First-principles data

Q: What does DFT-r2SCAN give for NiCr2SnO6 (R3) (+1.5% biaxial strain in the (11-20) plane)?
A: The unit cell dimension a is 5.155 angstrom, the lattice parameter c is 13.96 angstrom, the calculated density is 5.935 g/cm^3, the average nearest-neighbor distance is 1.994 angstrom, the minimum first-shell coordination distance d_min of Sn is 2.029 angstrom and the largest Sn–ligand distance in the first coordination shell is 2.151 angstrom.

Q: What does vdW-DF2 give for SnGeS3 (P21/c)?
A: The unit cell dimension a is 7.595 angstrom, the length of lattice vector b is 10.942 angstrom, the lattice parameter c is 7.126 angstrom and the ∠(a, c) is 106.05 deg.
As measured, it has b = 10.22, c = 6.873 Å (on the paper's own axes).

Q: What does DFT-PBEsol give for Gd2BiO2 (I4/mmm) (uniaxial strain ∥ [001]: -0.5%)?
A: The unit cell dimension a is 3.874 angstrom, the lattice parameter c is 13.42 angstrom, the calculated density is 9.157 g/cm^3, the average nearest-neighbor distance is 2.500 angstrom, the minimum first-shell coordination distance d_min of Gd is 2.242 angstrom and the largest Gd–ligand distance in the first coordination shell is 2.242 angstrom.
Experiment gives unstrained Gd2BiO2 (I4/mmm) a = 3.918 Å (powder).

Q: What does DFT-r2SCAN give for Cu_Zn in Ca3Ni2Zn2Sb4 (P-3m1) (1 of 6 replaced)?
A: The unit cell dimension a is 4.339 angstrom, the lattice parameter c is 15.79 angstrom, the doped-site bond distance d_avg, averaged over the 7 nearest neighbours is 2.736 angstrom and the relative variation of the volume per atom is -1.883 %.

Q: What does DFT-r2SCAN give for SrAuCuGe2 (I-4m2)?
A: The unit cell dimension a is 4.376 angstrom, the lattice parameter c is 10.43 angstrom, the calculated density is 8.208 g/cm^3 and the average nearest-neighbor distance is 2.710 angstrom.

Task: estimate the vdW-DF3-opt2 result for La10OSe14 (I41/acd).
Answer: unit cell dimension a 15.868 angstrom and lattice parameter c 20.955 angstrom
As measured, La10OSe14 (I41/acd) has a = 15.92, c = 21.065 Å (293 K, diffraction).

Q: What does DFT-r2SCAN give for ScBiS3 (P21/m)?
A: The unit cell dimension a is 6.395 angstrom, the length of lattice vector b is 3.841 angstrom, the lattice parameter c is 11.02 angstrom, the calculated density is 4.480 g/cm^3 and the average nearest-neighbor distance is 2.584 angstrom.

Task: estimate the DFT-r2SCAN result for Rb2NaGaI4 (P2/m) (at 1 GPa).
Answer: unit cell dimension a 8.320 angstrom, length of lattice vector b 4.778 angstrom, lattice parameter c 8.476 angstrom, calculated density 4.017 g/cm^3, average nearest-neighbor distance 3.333 angstrom and minimum first-shell coordination distance d_min of I 3.243 angstrom

Task: estimate the DFT-r2SCAN result for Ga_Ge (4-fold site) in La2Ni4AgGe3 (C222) (1 of 9 replaced).
Answer: unit cell dimension a 5.955 angstrom, length of lattice vector b 5.981 angstrom, lattice parameter c 9.812 angstrom, doped-site bond distance d_avg, averaged over the 4 nearest neighbours 2.575 angstrom and relative variation of the volume per atom 0.156 %

Q: What does DFT-r2SCAN give for CaCd3O4 (P4/mmm)?
A: The unit cell dimension a is 3.361 angstrom and the lattice parameter c is 9.443 angstrom.

Task: estimate the DFT-r2SCAN result for Ba2SnBi2 (Cc).
Answer: unit cell dimension a 4.730 angstrom, length of lattice vector b 22.73 angstrom and lattice parameter c 7.565 angstrom

Q: What does revPBE give for rutile-type nickelous fluoride?
A: The unit cell dimension a is 4.787 angstrom and the lattice parameter c is 3.125 angstrom.
When it is measured, a = 4.65, c = 3.083 Å (rutile).

Task: estimate the DFT-HSE06 result for SrSnS2 (Cm).
Answer: unit cell dimension a 5.998 angstrom, length of lattice vector b 5.948 angstrom, lattice parameter c 6.007 angstrom, calculated density 4.192 g/cm^3, average nearest-neighbor distance 2.719 angstrom and average nearest-neighbor distance around S (CN = 6) 3.003 angstrom

Q: What does DFT-r2SCAN give for As_Se (next to 2 Ac, 3 Rb and 1 Y) in Rb2AcYSe4 (P2/m) (1 of 16 replaced)?
A: The unit cell dimension a is 7.685 angstrom, the length of lattice vector b is 4.396 angstrom, the lattice parameter c is 8.398 angstrom, the doped-site bond distance d_avg, averaged over the 6 nearest neighbours is 3.279 angstrom and the relative variation of the volume per atom is 0.288 %.

Task: estimate the r²SCAN+D3(BJ) result for ZrSeTe (C2/m) (uniaxial strain ∥ [010]: +0.8%).
Answer: unit cell dimension a 14.44 angstrom, length of lattice vector b 3.922 angstrom, lattice parameter c 6.719 angstrom, calculated density 5.762 g/cm^3, average nearest-neighbor distance 2.756 angstrom and minimum first-shell coordination distance d_min of Zr 2.681 angstrom

Q: What does vdW-DF2 give for barium zinc fluoride (Cmc21)?
A: The unit cell dimension a is 4.320 angstrom, the length of lattice vector b is 14.875 angstrom and the lattice parameter c is 5.995 angstrom.
In the lab, it shows a = 4.191, b = 14.513, c = 5.836 Å (10 K, diffraction, on the paper's own axes).

Q: What does DFT-PBEsol give for Fe2CoB2 (Immm) (external pressure of 15 GPa)?
A: The unit cell dimension a is 2.985 angstrom, the length of lattice vector b is 4.258 angstrom, the lattice parameter c is 6.253 angstrom, the calculated density is 8.033 g/cm^3, the average nearest-neighbor distance is 1.932 angstrom and the minimum first-shell coordination distance d_min of Fe is 2.121 angstrom.

Q: What does DFT-r2SCAN give for Ta_Nb in Nb2Mn3Ge (P63/mmc) (1 of 12 replaced)?
A: The unit cell dimension a is 4.922 angstrom, the lattice parameter c is 8.017 angstrom, the doped-site bond distance d_avg, averaged over the 16 nearest neighbours is 2.904 angstrom and the relative variation of the volume per atom is -0.168 %.

Q: What does DFT-r2SCAN give for Ti substituting for Mo (site 1 of 4) in NbMo7 (P4/mmm) (1 in 28)?
A: The unit cell dimension a is 4.477 angstrom, the lattice parameter c is 6.334 angstrom, the doped-site bond distance d_avg, averaged over the 8 nearest neighbours is 2.749 angstrom and the relative variation of the volume per atom is -0.064 %.

Task: estimate the DFT-PBEsol result for MnCo2B4 (Immm) (magnetic ordering: 90° spiral).
Answer: unit cell dimension a 2.899 angstrom, length of lattice vector b 2.951 angstrom, lattice parameter c 12.21 angstrom, calculated density 6.870 g/cm^3 and average nearest-neighbor distance 1.886 angstrom

Q: What does DFT-HSE06 give for YSc2AlN4 (R-3m) (biaxially strained by -1.6% in the (10-10) plane)?
A: The unit cell dimension a is 3.193 angstrom, the lattice parameter c is 30.50 angstrom, the calculated density is 4.911 g/cm^3, the average nearest-neighbor distance is 2.189 angstrom, the minimum first-shell coordination distance d_min of Al is 2.107 angstrom and the largest Al–ligand distance in the first coordination shell is 2.196 angstrom.

Task: estimate the DFT-r2SCAN result for La2RhAs2 (P63/mmc).
Answer: unit cell dimension a 4.289 angstrom, lattice parameter c 15.74 angstrom, calculated density 7.028 g/cm^3, average nearest-neighbor distance 2.840 angstrom and shortest interatomic distance 2.476 angstrom

Q: What does DFT-r2SCAN give for Ti3Cu2AgS8 (R-3m)?
A: The unit cell dimension a is 7.059 angstrom, the lattice parameter c is 17.83 angstrom, the calculated density is 4.112 g/cm^3 and the average nearest-neighbor distance is 2.321 angstrom.

Task: estimate the DFT-r2SCAN result for Sn4GeSiC2 (Pm).
Answer: unit cell dimension a 6.441 angstrom, length of lattice vector b 3.932 angstrom, lattice parameter c 7.108 angstrom, calculated density 5.531 g/cm^3, average nearest-neighbor distance 2.138 angstrom and β (conventional cell) 90.83 deg